Computed values

Compound & Symmetry & System & experimental value & Theory & Result \\
\hline
AlAs$_{4}$GaIn$_{2}$ & #25 & - & - & GGA-PBE & lattice parameter along the a axis 4.210 Å; unit-cell parameter b 8.420 Å; length of lattice vector c 5.964 Å \\
MgAg2Cd & Fm-3m & - & a = 6.639 Å (diffraction) & GGA-PBEsol & lattice parameter along the a axis 6.585 Å; mass density 8.197 g/cm3; average distance from each atom to its closest neighbor 2.852 Å \\
SiO2 & Ibam & at 8 GPa & SiO2 (amorphous, fused quartz glass) at ambient pressure: density 2.2 g/cm³ (293 K) & PBE+D3(BJ) & lattice parameter along the a axis 4.653 Å; unit-cell parameter b 5.800 Å; length of lattice vector c 4.681 Å; mass density 3.160 g/cm3; average distance from each atom to its closest neighbor 1.661 Å; ⟨d$_{NN}$⟩ (O site, 2-fold coordination) 1.661 Å \\
WC-type NbN & P-6m2 & +2% biaxial strain in the (11-20) plane & unstrained NbN (WC type, P-6m2): a = 2.95, c = 2.772 Å (N-deficient, NbN0.80-NbN0.90); unstrained NbN (cubic, Fm-3m): density 8.47 g/cm³ (298 K) & GGA-PBEsol & lattice parameter along the a axis 2.971 Å; length of lattice vector c 2.914 Å; mass density 8.095 g/cm3; average distance from each atom to its closest neighbor 2.232 Å; shortest bond length from N to its first coordination sphere 2.232 Å; first-shell N bond distance (max.) 2.257 Å \\